HSE run on BaCuAsF (P4/nmm) (remark: doubtful: it includes the strain energy of another functional's geometry) finished: formation energy from the elements = -1.9 eV atom⁻¹
r²SCAN run on AuHfNi₄ (F-43m, #216) finished: formation energy from the elements = -0.4 eV atom⁻¹
r2SCAN+rVV10 run on Cu₄KP₂Rb (I-4m2, #119) finished: formation energy from the elements = -0.2 eV atom⁻¹
r²SCAN run on La₂MnN₅Nb (Cmc2₁, #36) finished: formation energy from the elements = -1.2 eV atom⁻¹
r²SCAN run on AgScSe₃Sr (P2₁/m, #11) finished: formation energy from the elements = -1.6 eV atom⁻¹
r²SCAN run on CrCuPd₆ (P4/mmm, #123) finished: formation energy from the elements = -0.1 eV atom⁻¹
RPA@r2SCAN run on CSc₂ (P-3m1, #164) finished: formation energy from the elements = -0.5 eV atom⁻¹
PET-OMat-S+D3(BJ) (machine-learned potential) run on Cd₅Pb₂S₆Se (R3m, #160) finished: formation energy from the elements = -0.6 eV atom⁻¹
r2SCAN+U run on K4CuZn3F12 (I4/mmm) finished: formation energy from the elements = -2.7 eV atom⁻¹
SevenNet-0 (machine-learned potential) run on CuV₃ (Cmmm, #65) (remark: doubtful: it relaxed to a cell whose proportions differ from the given one's by over 8%) finished: formation energy from the elements = 0.1 eV atom⁻¹
r2SCAN-L run on Sn₂Y (P6/mmm, #191) finished: formation energy from the elements = -0.3 eV atom⁻¹ [measured: Sn2Y (Cmcm): formation enthalpy = -194.5 kJ/mol, or -0.6721 eV/atom (direct isoperibol calorimetry)]
r²SCAN run on B₃LuO₉Sr₃ (R-3, #148) finished: formation energy from the elements = -3.2 eV atom⁻¹
r²SCAN run on CrCoRuSi (F-43m) finished: formation energy from the elements = -0.3 eV atom⁻¹
r²SCAN run on Fe₆GeSi (P4/mmm, #123) finished: formation energy from the elements = -0.1 eV atom⁻¹
r²SCAN run on C₃Cr₄Nb₂ (Pmma, #51) finished: formation energy from the elements = -0.2 eV atom⁻¹
r²SCAN run on Ca₄Ni₅P₅ (Cmcm, #63) finished: formation energy from the elements = -1.0 eV atom⁻¹